Experiments find that Ba5Fe5O14 (Cmcm, Z = 4, diffraction) has a volume of the unit cell of 1400 Å³.